According to r2SCAN, LaMg5Pt2 (Immm, no. 71) has a plasma energy ħω_p of 4.78 eV, an rms band velocity at the Fermi level of 6.28 ×10⁵ m/s, a resistivity–mean free path product (ρλ) of 14.5 ×10⁻¹⁶ Ω m², a minimum plasma energy ħω_p of 4.28 eV, a largest principal value of ωp of 5.21 eV and a product of resistivity and electron mean free path along the most favourable axis of 11.8 ×10⁻¹⁶ Ω m².
According to r2SCAN+D3(BJ)-ATM, Rh2GaB2 (I4/mmm, no. 139) has a ρλ along the c-axis of 37.71 10⁻¹⁶ Ω m².
At the r2SCAN+rVV10 level, ScPSe2S2 (P-1, no. 2) shows a cell volume per atom of 23.8 Å3/atom.
At the r2SCAN level, Ta4SiSe8 (F-43m, no. 216) shows a density ρ of 8.17 g cm⁻³.
At the r2SCAN level, Zr2NiP2 (P63/mmc) shows a Drude plasma frequency in the a direction of 2.4 eV and a plasma frequency ωp along c of 2.2 eV.
According to r2SCAN, CuIrS4 (P21/c, no. 14) has a per-atom electron population of the occupied Cu(3d) states of 9.7, a normalized first moment of the occupied Cu 3d projected density of states about EF of -2.82 eV, a per-atom electron population of the occupied Ir(5d) states of 7.6, a normalized first moment of the occupied Ir 5d projected density of states about EF of -4.60 eV, a per-atom electron population of the occupied S(3p) states of 4.3 and a normalized first moment of the occupied S 3p projected density of states about EF of -5.80 eV.
According to r2SCAN, NbBe3 (R-3m) has an optical dielectric constant (real part, 633 nm) of 2.6 and an imaginary part of the dielectric function at 633 nm of 20.
At the r2SCAN+rVV10 level, C7H6S5 (P-1, no. 2) shows an energy separation between the two highest valence bands of 0.01 eV.
At the r2SCAN level, β-Y5Mg24 shows a saturation magnetization of 0.008 T and a spin polarization at the Fermi level of 11 %.
At the Boltzmann equation in r2SCAN+U level, Cr2TiV2O10 (P21/m, no. 11) (temperature: 300) (remark: without scattering by spins) shows an average lattice thermal conductivity at 300 K (r2SCAN+U) of 13.3 W/mK, a lattice thermal conductivity along the least conductive direction at 300 K (BTE, r2SCAN+U) of 9.88 W/mK and a ratio of maximum to minimum directional lattice thermal conductivity at 300 K from the Boltzmann transport equation with r2SCAN+U of 1.60.
According to r2SCAN, AgZnF6 (P-31c) has a F_vib(50 K) of 48 meV per atom, a F_vib(100 K) of 46 meV per atom, a F_vib(200 K) of 33 meV per atom, a F_vib(298 K) of 11 meV per atom, a F_vib(600 K) of -95 meV per atom and a F_vib(1000 K) of -294 meV per atom.
At the r2SCAN+rVV10 level, (SF3)(BF4) (Pnma) shows an average net Bader charge per B atom of 2.52 e, an average net Bader charge per S atom of 2.85 e and an average net Bader charge per F atom of -0.77 e.
At the r2SCAN level, Ag3Mn3VTe8 (R-3m) shows an enthalpy of formation of -0.33 eV/atom.
At the r2SCAN level, LaAlN2 (Pna21) shows a density ρ of 5.35 g cm⁻³, a decomposition energy ΔEd (compound minus competing phases) of 125 meV per atom and a cohesive energy per atom of 5.75 eV/atom.
At the HSE06 level, S_i in KCuS (Pnma, no. 62) (remark: further charges may be stable) shows an ε(0/−) − Ev of 1.41 eV, an Ec − ε(0/−) of 1.53 eV, an ε(−/2−) − Ev of 2.51 eV and an Ec − ε(−/2−) of 0.43 eV.
According to r2SCAN+D3(BJ), BiSbTe3 (P2/m) has a mean separation ⟨d⟩ between antimony and its 6 closest neighbors of 3.095 Å and a mean separation ⟨d⟩ between bismuth and its 6 closest neighbors of 3.142 Å.
At the r2SCAN level, LaNi2Pt (R-3m, no. 166) shows a DOS at EF with SOC of 0.74 per eV per atom and a cohesive energy including spin-orbit coupling of 5.06 eV/atom.
According to r2SCAN + spin-orbit coupling, HfTi2Pd4As4 (Pm, no. 6) (remark: The undoped crystal's own electrons and holes change the coefficient by 10 μV/K or more up to 10²⁰ per cm³ at 300 K, up to 10²¹ at 600 K and up to 10²¹ at 900 K, and the second set's often at heavier doping and lower temperature too. Those values, of which some even have their sign reversed, hang on the overlap, and on giving electrons and holes the same relaxation time. r2SCAN can close a real gap. HSE06 gives these bands no gap) has a Seebeck coefficient along the most conductive principal axis at 300 K without doping of 11 μV K⁻¹, a Seebeck coefficient along the most conductive principal axis at 600 K without doping of 39 μV K⁻¹, a Seebeck coefficient along the most conductive principal axis at 900 K without doping of 58 μV K⁻¹, a Seebeck coefficient S of the undoped material at 300 K along the axis of second-highest conductivity of -11 μV K⁻¹, a Seebeck coefficient S of the undoped material at 600 K along the axis of second-highest conductivity of 0 μV K⁻¹ and a Seebeck coefficient S of the undoped material at 900 K along the axis of second-highest conductivity of 14 μV K⁻¹.
At the HSE06 level, Al on Ti's site in Bi2Ti2O7 (C2/m) shows an ε(+/−) − Ev of 0.85 eV and an Ec − ε(+/−) of 3.00 eV.
According to r2SCAN with HSE06 band edges, V_O in orthorhombic Cs2SO4 (site 4c at 0.44 0.25 0.59, in the growth that favours it most) (remark: further charges may be stable; From another starting structure this defect rearranged the whole cell, so a lower form exists, its energies are upper limits, and its levels may be wrong) has a defect formation energy at mid-gap of 0.52 eV.
According to r2SCAN, the (101) surface of ZnGa2SiAs4 (I-42m) (ending in half a plane of Zn over As, from the bulk band edges) has a CBM depth below vacuum of 3.64 eV.
According to B3LYP, Cd2SnGeN4 (I-4, no. 82) has a softest optical mode frequency at q = 0 (negative if unstable) of 115.2 cm⁻¹.
According to r2SCAN, K4CePa3O12 (Im-3m, no. 229) has a cell volume per atom of 16.6 Å3/atom.
According to HSE06, Ba2GeO4 (Pnma, no. 62) has a calculated direct gap Eg^dir of 4.55 eV and a calculated band gap with SOC of 4.55 eV.
At the HSE06 with r2SCAN's spin-orbit shift level, HfSeS on BiITe shows a calculated band gap Eg of BiITe of 1.17 eV and a calculated band gap Eg of HfSeS of 1.41 eV.
According to r2SCAN, K2Tm(CO3)(PO4) (P21/m, no. 11) has an electron effective mass along a direction 3° from [100] of 0.56 m_0 and a conduction-band effective mass normal to that direction of 0.62 m_0.
At the r2SCAN level, BaCaIr3Rh (R-3m) shows a cell volume per atom of 19.1 Å3/atom.
According to r2SCAN+U, quadruple perovskite PrMn7O12 (R-3, no. 148) (remark: 4f levels left out) has a non-4f contribution to the total magnetic moment of 28.00 μB per formula unit, a magnetization excluding 4f moments of 1.56 T and a percentage spin polarisation at EF without 4f moments of 100.
At the r2SCAN level, TiCoRuGa (F-43m, no. 216) shows an enthalpy of formation of -0.60 eV/atom.
According to r2SCAN+rVV10, BaSbF5 (P4/nmm) has a static dielectric constant ε0 of 8.7.
At the PBEsol level, B2 IrAl (Pm-3m) shows an enthalpy of formation of -0.94 eV/atom. In experiments on it, the formation enthalpy is -185 kJ/mol (by direct synthesis calorimetry).
According to r2SCAN, Zr4AgIn3 (I4/mmm, no. 139) has an ε″ (interband, 0.5 eV) of 50, an ε″ (interband, 0.75 eV) of 38, an ε″ (interband, 1 eV) of 31, an ε″ (interband, 1.25 eV) of 23, an ε″ (interband, 1.5 eV) of 18 and an ε″ (interband, 2 eV) of 13.